DFT results

Task: estimate the DFT-r2SCAN result for a random alloy of La0.75Gd1.25O3 (space group P-3m1).
Answer: average volume per atom 15 A^3/atom

Task: estimate the DFT-r2SCAN result for B4 Gd1 Mn1 (space group Pbam, No. 55).
Answer: average volume per atom 10 A^3/atom
Experimentally, it has a volume of 9.87 Å³/atom (diffraction).

Q: What does r2SCAN+U+rVV10 give for Fe1 I4 Mn1 (space group P$\bar{4}$2c, No. 112)?
A: The average volume per atom is 38 A^3/atom.

Q: What does r2SCAN+rVV10 give for SrRhBi2 (space group Immm)?
A: The average volume per atom is 27 A^3/atom.

Q: What does r2SCAN+rVV10 give for C$_{12}$H$_{14}$CuF$_3$O$_2$ (space group P$\bar{1}$, No. 2)?
A: The average volume per atom is 9 A^3/atom.

Q: What does DFT-r2SCAN give for MoZnAl2 (space group I4/mmm)?
A: The average volume per atom is 15 A^3/atom.

Task: estimate the DFT-r2SCAN result for K2 Mg1 O6 Rh2 (space group R$\bar{3}$, No. 148).
Answer: average volume per atom 13 A^3/atom

Q: What does DFT-PBEsol give for As4 B3 Sc1 (space group P$\bar{4}$m2, No. 115)?
A: The average volume per atom is 16 A^3/atom.

Q: What does r2SCAN-L give for Ag (space group Im$\bar{3}$m, No. 229) (at a pressure of 7.5 GPa)?
A: The average volume per atom is 17 A^3/atom.
As measured, Ag (Fm-3m) at ambient pressure has a volume of 17.05 Å³/atom (293 K, diffraction).

Task: estimate the r2SCAN+SOC result for K2 N4 Ti1 W1 (space group I$\bar{4}$, No. 82).
Answer: average volume per atom 17 A^3/atom

Task: estimate the PET-OMat-S (machine-learned potential) result for TaNb2C2 (space group P4/mbm).
Answer: average volume per atom 12 A^3/atom

Task: estimate the DFT-r2SCAN result for Na$_2$In$_2$(HPO$_4$)$_4$·H$_2$O (space group P$\bar{1}$, No. 2).
Answer: average volume per atom 11 A^3/atom

Q: What does DFT-PBEsol give for Hg2PbBi5 (space group Cm) (+1.6% biaxial strain in the (010) plane)?
A: The average volume per atom is 29 A^3/atom.

Task: estimate the DFT (LDA) result for zincblende CdS.
Answer: average volume per atom 24 A^3/atom
Experimentally, CdS (F-43m) has a volume of 24.81 Å³/atom (diffraction).

Q: What does DFT-PBEsol give for Ca2 Re1 Rh3 (space group R$\bar{3}$m, No. 166)?
A: The average volume per atom is 18 A^3/atom.

Task: estimate the DFT-r2SCAN result for ordered Si$_{0.2}$Ge$_{0.8}$ (space group R$\bar{3}$m, No. 166) (-1% (11$\bar{2}$0) biaxial strain).
Answer: average volume per atom 22 A^3/atom

Q: What does r2SCAN+rVV10 give for In1 Na1 S1 Te1 (space group Cc, No. 9)?
A: The average volume per atom is 30 A^3/atom.

Task: estimate the r2SCAN+D4 result for Ag1 La1 Te2 (space group R$\bar{3}$m, No. 166).
Answer: average volume per atom 31 A^3/atom

Q: What does optB86b-vdW give for Br1 F2 I1 Pb2 (space group P4/nmm, No. 129)?
A: The average volume per atom is 24 A^3/atom.

Q: What does LAK give for ordered Ga$_{0.2}$Al$_{0.8}$P$_{0.4}$As$_{0.6}$ (space group I$\bar{4}$m2, No. 119) (+0.75% uniaxial deformation along [110])?
A: The average volume per atom is 23 A^3/atom.

Task: estimate the r2SCAN+U result for Fe2Ti3O8 (space group P43212).
Answer: average volume per atom 12 A^3/atom

Task: estimate the r2SCAN+D3(BJ) result for W4Se5S3 (space group Cm).
Answer: average volume per atom 20 A^3/atom

Q: What does SevenNet-l3i5 (machine-learned potential) give for Ba1 Co2 Ge1 (space group P6$_3$/mmc, No. 194) (at a pressure of 3 GPa)?
A: The average volume per atom is 20 A^3/atom.

Task: estimate the MACE-MPA-0+D3(BJ) (machine-learned potential) result for Ga4Se3S (space group P63mc).
Answer: average volume per atom 24 A^3/atom

Q: What does DFT-PBEsol give for ordered Sb$_{0.5}$P$_{0.5}$As$_2$Al$_2$ (space group Imm2, No. 44)?
A: The average volume per atom is 24 A^3/atom.

Task: estimate the DFT-HSE06 result for Ba2PdNiSb2 (space group P-6m2).
Answer: average volume per atom 29 A^3/atom

Q: What does r2SCAN+rVV10 give for C$_6$H$_8$Cl$_2$O$_4$Pb$_2$ (space group P2$_1$/c, No. 14)?
A: The average volume per atom is 11 A^3/atom.
Experiment gives C6H8Cl2O4Pb2 (P21/c) a volume of 11.44 Å³/atom (296 K, diffraction).

Task: estimate the r2SCAN+rVV10 result for Cl6 Li1 Pa1 Rb1 (space group P$\bar{3}$1c, No. 163).
Answer: average volume per atom 31 A^3/atom

Task: estimate the DFT-PBEsol result for Hf3C2Sb (space group P63/mmc) (-0.75% biaxial strain in the (0001) plane).
Answer: average volume per atom 15 A^3/atom

Q: What does PET-OMAD-S (machine-learned potential) give for ordered Zr$_{0.5}$Ti$_{0.5}$SiO$_4$ (space group Immm, No. 71)?
A: The average volume per atom is 10 A^3/atom.

Q: What does DFT-r2SCAN give for Ga1 In1 N4 Sc1 Y1 (space group Pm, No. 6)?
A: The average volume per atom is 15 A^3/atom.

Task: estimate the DFT-r2SCAN result for As1 Au1 Sb2 (space group Cm, No. 8).
Answer: average volume per atom 24 A^3/atom